Task: estimate the SevenNet-l3i5 (machine-learned potential) result for monoclinic CdTa$_{2}$O$_{6}$ [No. 12].
Answer: V/N 13.8 Å3/atom

Task: estimate the hybrid DFT (HSE06) result for tetragonal CsRbCa$_{2}$Bi$_{2}$ [No. 99].
Answer: V/N 44.7 Å3/atom

Q: What does DFT (r2SCAN) give for monoclinic Ca$_{2}$Cu$_{2}$Au [No. 12]?
A: The V/N is 21.6 Å3/atom.

Task: estimate the DFT (r2SCAN) result for InB3N4 [Cm].
Answer: V/N 8.7 Å3/atom

Task: estimate the SevenNet-l3i5 (machine-learned potential) result for hexagonal Co$_{3}$N.
Answer: V/N 9.9 Å3/atom

Task: estimate the DFT (r2SCAN) result for CdSnAs2 [Ama2].
Answer: V/N 28.5 Å3/atom

Q: What does DFT (r2SCAN) give for Fe4Zn5 [I4/mmm]?
A: The V/N is 12.8 Å3/atom.

Task: estimate the SOGGA result for orthorhombic SrAg$_{3}$ [No. 59].
Answer: V/N 23.1 Å3/atom

Task: estimate the DFT (r2SCAN) result for C14 Laves phase TaCo$_{2}$.
Answer: V/N 12.8 Å3/atom
Experiment gives TaCo2 (Fd-3m) a volume of 12.59 Å³/atom (diffraction).

Task: estimate the DFT (r2SCAN) result for Li2ZnGeS4 [Pmn21].
Answer: V/N 19.9 Å3/atom
Experiment gives Li2ZnGeS4 (Pc) a volume of 19.84 Å³/atom (296 K, diffraction).

Q: What does r²SCAN+rVV10 give for a randomly substituted solid solution of Pb$_{x}$Ba$_{1-x}$Te (x = 0.486) [No. 225]?
A: The V/N is 38.8 Å3/atom.

Q: What does DFT (r2SCAN) give for monoclinic K$_{2}$TiOS$_{2}$ [No. 15]?
A: The V/N is 22.7 Å3/atom.